compound & symmetry & system & functional & remark & result & expt. \\
\hline
rhombohedral Zn$_{2}$SeTe & R3m, no. 160 & neutral V$_{Se}$ center, 28-atom host supercell, chemical potentials taken from the elemental phases & PBEsol & - & formation energy E$_{f}$ 3.28 eV & - \\
trigonal RbBe$_{2}$F$_{5}$ & P31m, no. 157 & - & r²SCAN, of the electrons alone, at long wavelengths & - & refractive index 1.370; optical anisotropy Δn 0.013 & RbBe2F5 (phase not stated): refractive index 1.332 (mean index) \\
cubic AuIn$_{2}$ & Fm$\bar{3}$m, no. 225 & - & WC & - & cell volume per atom 23.4 Å3/atom & volume 22.91 Å³/atom (diffraction) \\
Bi2InPSe3 & P3m1 & - & r²SCAN with spin-orbit coupling & - & valley splitting at the valence band maximum (r2SCAN) 0.000 meV & - \\
chalcopyrite-type LiPN$_{2}$ & - & -1% [100] uniaxial strain & PBE & - & electron band mass 0.44 m_e & - \\
tetragonal La$_{2}$ThIn & P4/mmm, no. 123 & - & r²SCAN & - & net spin moment 0.00 Bohr magnetons per atom & - \\
monoclinic Li$_{3}$YBr$_{6}$ (lithium yttrium bromide) & C2, no. 5 & - & r²SCAN+rVV10 & - & volumetric mass density 3.82 g/cm^3; formation energy ΔE$_{cp}$ relative to the most competing phases 3 meV/atom; cohesive energy 3.70 eV per atom & - \\
CdCl2 & R-3m & +1.6% uniaxial strain along [11-20] & PET-MAD-S 1.6+D3(BJ) (machine-learned potential) & - & elastic strain energy 0.943 meV/atom; uniaxial tensile stress (negative in compression) 0.741 GPa & - \\
monoclinic RhReAs$_{2}$Te$_{2}$ & Pc, no. 7 & - & r²SCAN+rVV10 & without LO-TO splitting & top zone-centre optical mode 302 cm-1 & - \\
MoAl12 & Im-3 & (001) surface, 3.8 Å film & PBEsol & - & workfunction 4.22 eV & - \\
farringtonite magnesium phosphate & P2$_{1}$/c, no. 14 & - & r²SCAN & - & enthalpy of formation -2.87 eV per atom & formation enthalpy -3780.7 kJ/mol (298 K) \\
monoclinic Li$_{2}$BaZnSbAs & C2/m, no. 12 & - & PBE & - & volumetric mass density 4.72 g/cm^3; formation energy ΔE$_{cp}$ relative to the most competing phases 11 meV/atom; cohesive energy 2.71 eV per atom & - \\
trigonal Mg$_{3}$SnTe$_{4}$ & P$\bar{3}$m1, no. 164 & - & HSE06 & - & calculated E$_{g}$ (direct) 1.43 eV & - \\
monoclinic BiSbSeTe$_{2}$ & C2/m, no. 12 & freestanding sheet, 1-layer-thick film & PET-MAD-S 1.6+D3(BJ) (machine-learned potential) & - & cleaving energy 0.35 J/m2 & - \\
monoclinic AgHgGaSe$_{3}$ & C2, no. 5 & - & r²SCAN+rVV10 & - & electron band mass 0.17 m_e & - \\
KRa2NpO6 & I4/m & - & HSE06 & - & calculated band-gap energy 3.21 eV & - \\
tetragonal titanium hydride & - & - & linear response in PBEsol & - & dimensionless e-ph coupling constant 0.24 & - \\
hexagonal Ti$_{4}$WSi$_{3}$ & P$\bar{6}$c2, no. 188 & spin-unpolarized & PBE & - & cell volume per atom 15.4 Å3/atom & - \\
rhombohedral GeSiC$_{2}$ & R3m, no. 160 & +1.6% (0001) biaxial strain & GFN1-xTB (tight binding) & - & orientationally averaged effective hole mass (harmonic average) 0.451 m_e; elastic strain energy 7.677 meV/atom; average in-plane stress (tensile positive) 6.131 GPa & - \\
CaCeF6 & P42/m & - & r²SCAN & - & volumetric mass density 4.31 g/cm^3; cohesive energy 5.49 eV per atom & CaCeF6 (hexagonal): density 5 g/cm³ (experimental density) \\
CaIrO3-type Al2O3 & Cmcm & - & r²SCAN & - & calculated Kane energy E$_{P}$ of the lowest direct interband transition 3.32 eV & - \\
full-Heusler Ru$_{2}$ZrSn & - & - & r²SCAN & - & volumetric mass density 10.28 g/cm^3; cohesive energy 6.04 eV per atom; density of states at the Fermi level 0.02 per eV per atom & - \\
tetragonal Fe$_{3}$Co$_{3}$Si$_{2}$ & P$\bar{4}$m2, no. 115 & transition: Curie & PBE force theorem & - & force-theorem Weiss temperature 1302 K; magnon bandwidth W (force theorem) 703 meV; spin-wave stiffness D from the magnetic force theorem 517 meV Å² & - \\
rutile titanium dioxide & P4$_{2}$/mnm, no. 136 & - & r²SCAN+rVV10 & - & volumetric mass density 4.28 g/cm^3; formation energy ΔE$_{cp}$ relative to the most competing phases 9 meV/atom; cohesive energy 6.91 eV per atom & density 4.23 g/cm³ (rutile, natural mineral), cohesive energy 6.63 eV per atom (rutile) \\